According to PET-OMAD-S (machine-learned potential), alpha-zirconium in No. 194 (remark: without LO-TO splitting) has an ω_max(Γ) of 161 cm^-1.

At the PBEsol level, AlRuNi in No. 156 shows a C13 of 117.8 GPa, a C33 of 440.5 GPa, a C44 of 82.17 GPa, a Drude plasma energy ħω_p averaged over directions of 3.413 eV, an ab-plane unscreened plasma frequency of 3.332 eV and an intraband plasma energy for polarisation parallel to the c axis of 3.572 eV.

At the r²SCAN+rVV10 level, HgPbSb2Te4 in No. 166 shows a net magnetization of 0.00 μ_B/atom.

At the r²SCAN+rVV10 level, LaKAsCl in No. 123 shows a density of 4.05 g/cm³, an E_compound − E_competing phases of 201 meV atom⁻¹ and an atomisation energy per atom of 4.24 eV per atom.

At the r²SCAN+rVV10 level, Ba2SrBN3 in P4/mmm shows a density of 5.04 g/cm³, an E_compound − E_competing phases of 5 meV atom⁻¹ and an atomisation energy per atom of 4.96 eV per atom.

Experiment gives Rb2PtCl6 (Fm-3m) a volume of 26.81 Å³/atom (diffraction). At the r2SCAN level, vacancy-ordered double perovskite rubidium chloroplatinate shows an atomic volume of 27.5 Å³ per atom.

According to r2SCAN, RhCo2Hf3As3 in No. 156 has a net magnetization of 0.00 μ_B/atom.

At the PBE level, LuTeCl in No. 186 shows a heat of formation of -1.63 eV per atom.